Computed values

Q: What does r²SCAN give for Nb2Pd3Se8 [Pbam]?
A: The Pd RMS displacement per axis at 0 K is 0.038 Å, the Nb RMS displacement per axis at 0 K is 0.035 Å and the Se RMS displacement per axis at 0 K is 0.041 Å.

Task: estimate the HSE result for PZT 50/50 [P4mm].
Answer: high-frequency dielectric constant ε_∞ 5.32, lowest zone-center optical phonon frequency 46 cm^-1 and maximum phonon frequency ω_max at Γ (with NAC) 847 cm^-1
As measured, PbZr0.5Ti0.5O3 (perovskite, P4mm) has an electronic permittivity of 5.64 (film, spectroscopic ellipsometry).

Task: estimate the r²SCAN result for ordered ScMg0.5Hg0.5 [Fm-3m].
Answer: mean Bader charge on scandium atoms 1.32 e, mean Bader charge on magnesium atoms 0.38 e and mean Bader charge on mercury atoms -3.01 e

Q: What does r2SCAN+rVV10 give for LiAgI2Br6 [P-1]?
A: The formation energy per atom is -0.41 eV/atom.

Q: What does r²SCAN give for Ca5Mg4Ag [P4/mmm]?
A: The bulk modulus K is 29 GPa.

Task: estimate the r2SCAN+rVV10 result for a Pm-3m LaPb3 (110)/F-43m BeTe (110) junction.
Answer: minimum atom–atom distance between film and substrate 2.65 Å and interface dipole barrier -0.87 eV

Q: What does r2SCAN + SOC give for n-type conduction in VSbO5 [C2/c]?
A: The peak thermoelectric power factor per relaxation time at 300 K is 4.9 ×10¹⁰ W/(m K² s), the peak thermoelectric power factor per relaxation time at 600 K is 13 ×10¹⁰ W/(m K² s) and the peak thermoelectric power factor per relaxation time at 900 K is 22 ×10¹⁰ W/(m K² s).

Q: What does r²SCAN give for Heusler Fe2VGe?
A: The rigidity modulus is 104 GPa, the E-modulus is 262 GPa, the ν is 0.26, the density is 8.22 g/cm3, the bulk modulus B is 182 GPa and the elastic anisotropy (universal index) is 0.43.

Q: What does r²SCAN give for Cu2CdO4 [I41/a] (at T = 600 K)?
A: The frequency below which phonons contribute 50% of κ_L in 100 nm grains is 72 cm^-1 and the frequency below which phonons contribute 90% of κ_L in 100 nm grains is 240 cm^-1.

Q: What does r²SCAN give for MoCr2C [Cmcm]?
A: The ratio of absorption cross-section to particle volume for a small sphere suspended in water at wavelengths of 400 to 700 nm is 9.5 μm²/μm³ and the ratio of absorption cross-section to particle volume for a small sphere suspended in water at wavelengths of 700 to 1350 nm is 3.5 μm²/μm³.

Q: What does r2SCAN+rVV10 and r2SCAN give for YAgTe2 [P-421m]?
A: The mean LO phonon frequency ω_LO is 21 meV.

Q: What does HSE give for C2H16B9N [P21]?
A: The calculated bandgap energy is 4.53 eV.

Q: What does r²SCAN give for bismuth metaphosphate [P21/c] (at T = 300 K)?
A: The median mean free path of heat carriers is 15 nm, the median group velocity of heat-carrying phonons is 2.0 km/s and the median lifetime of heat-carrying phonons is 6.7 ps.

Task: estimate the r2SCAN + SOC result for n-type conduction in ordered AlAs0.5P0.5 [P-4m2].
Answer: absolute Seebeck coefficient S(T = 600 K) at doping level N = 1e+18 cm⁻³ -445 uV/K, absolute Seebeck coefficient S(T = 600 K) at doping level N = 1e+19 cm⁻³ -254 uV/K and absolute Seebeck coefficient S(T = 600 K) at doping level N = 1e+20 cm⁻³ -113 uV/K

Q: What does r2SCAN + SOC give for Y2MgS4 [Cmc21]?
A: The valence-band spin splitting is 6 meV and the conduction-band spin splitting Δ_c is 0.00 meV.

Task: estimate the r²SCAN result for Cu2AuSbS4 [I-42m].
Answer: cell volume per atom 20.6 Å³ per atom

Q: What does rev-vdW-DF2 give for GeSb2S4 [R3m] (ε_biax = +0.8% in the (0001) plane)?
A: The relative change in the (0001) interplanar spacing is -0.861 %.

Task: estimate the r2SCAN + SOC result for Cs2NaSb [P63/mmc].
Answer: valence-band spin splitting 0.00 meV, k-linear spin-splitting coefficient of the valence band 0.00 eV Å, conduction-band spin splitting Δ_c 0.00 meV and conduction-band spin-splitting coefficient α 0.00 eV Å

Task: estimate the r2SCAN+U result for a disordered solid solution of VxTi1−xO2 (x = 0.375) [Pmma] (remark: The cell didn't keep the structure that is given, since the atoms of one kind of site moved 0.10 Å together, so its values are those of a distorted form).
Answer: average V–O bond length 1.94 Å and average Ti–O bond length 1.96 Å

Q: What does HSEsol give for Rb8WMo8Sb6TeO48 [P1]?
A: The calculated bandgap energy is 2.47 eV.

Task: estimate the BEEF-vdW result for BaSiN2O8 [C2/m].
Answer: calculated E_g (direct) 4.103 eV

Q: What does r2SCAN shifted to the HSE06 gap give for TlBiPa2O8 [I-4]?
A: The n_∞ is 2.38, the high-frequency dielectric constant ε_∞ is 5.65, the refractive index at 589 nm is 2.48, the long-wavelength birefringence is 0.035, the birefringence Δn at 589 nm is 0.044 and the direct absorption onset at α = 1 μm⁻¹ is 3.56 eV.

Task: estimate the GGA-PBEsol result for MnFe2Al3 [P4/mmm].
Answer: net magnetization 0.53 μB/atom

Q: What does r²SCAN give for MgAgGa [Pmma]?
A: The N(E_F) is 0.30 per eV per atom.